Simulation summary

DFT (PBEsol) predicts that rock-salt tantalum monocarbide (Fm-3m) has a dimensionless electron–phonon coupling λel-ph of 0.761 and a mean free path le of conduction electrons at room temperature of 4.747 nm. Experiment gives it an electron–phonon coupling constant of 0.65 (rock salt, powder, by McMillan's formula, specific heat and Tc with McMillan formula).

DFT (PBEsol) gives cubic lanthanum monoselenide (LaSe) (Fm-3m) (fixed LaSb cell) a dimensionless electron–phonon coupling λel-ph of 0.686 and a mean free path le of conduction electrons at room temperature of 2.856 nm.

r2SCAN meta-GGA gives TaV2 Laves phase (Fd-3m) (external pressure of 6 GPa) (remark: doubtful) a dimensionless electron–phonon coupling λel-ph of 1.045 and a mean free path le of conduction electrons at room temperature of 1.500 nm.

DFT (PBEsol) predicts that orthorhombic TiGeSi (Fdd2) has a dimensionless electron–phonon coupling λel-ph of 0.284 and a mean free path le of conduction electrons at room temperature of 11.38 nm.

DFT (PBEsol) gives tetragonal Rh-Cu-Al compound RhCuAl2 (P4/mmm) (remark: doubtful) a dimensionless electron–phonon coupling λel-ph of 0.419.

DFT (PBEsol) gives B2 HfRu (Pm-3m) a dimensionless electron–phonon coupling λel-ph of 0.115 and a mean free path le of conduction electrons at room temperature of 47.56 nm.

DFT (PBEsol) gives CsCl-type ScRu a dimensionless electron–phonon coupling λel-ph of 0.424 and a mean free path le of conduction electrons at room temperature of 9.408 nm.

DFT (PBEsol) gives Sc3YN (Pm-3m) (remark: doubtful) a dimensionless electron–phonon coupling λel-ph of 1.429 and a mean free path le of conduction electrons at room temperature of 0.954 nm.

DFT (PBEsol) predicts that CaF2-type PtGa2 has a dimensionless electron–phonon coupling λel-ph of 0.659 and a mean free path le of conduction electrons at room temperature of 7.760 nm.

DFT (PBEsol) gives cubic molybdenum (Mo) (Im-3m) a dimensionless electron–phonon coupling λel-ph of 0.431 and a mean free path le of conduction electrons at room temperature of 12.68 nm. In experiments on it, the electron–phonon coupling constant is 0.41 (bcc).

DFT (PBEsol) predicts that δ-hafnium mononitride (under biaxial strain of +2.4% in the (110) plane, other dimensions fixed) has a dimensionless electron–phonon coupling λel-ph of 0.818 and a mean free path le of conduction electrons at room temperature of 4.975 nm.

DFT (PBEsol) predicts that rock-salt TiC (Fm-3m) (at 3 GPa) (remark: doubtful) has a dimensionless electron–phonon coupling λel-ph of 0.191.

DFT (PBEsol) predicts that L12 Ag3In has a dimensionless electron–phonon coupling λel-ph of 0.299 and a mean free path le of conduction electrons at room temperature of 18.68 nm.

r2SCAN meta-GGA predicts that orthorhombic NbMoN2 (niobium molybdenum nitride) (Pmm2) has a dimensionless electron–phonon coupling λel-ph of 0.552 and a mean free path le of conduction electrons at room temperature of 5.807 nm.

DFT (PBEsol) predicts that β-MgPd3 (fixed TiPd3 cell) has a dimensionless electron–phonon coupling λel-ph of 0.284 and a mean free path le of conduction electrons at room temperature of 12.56 nm.

r2SCAN meta-GGA predicts that Nb3Ir (Pm-3n) has a dimensionless electron–phonon coupling λel-ph of 0.479 and a mean free path le of conduction electrons at room temperature of 5.422 nm.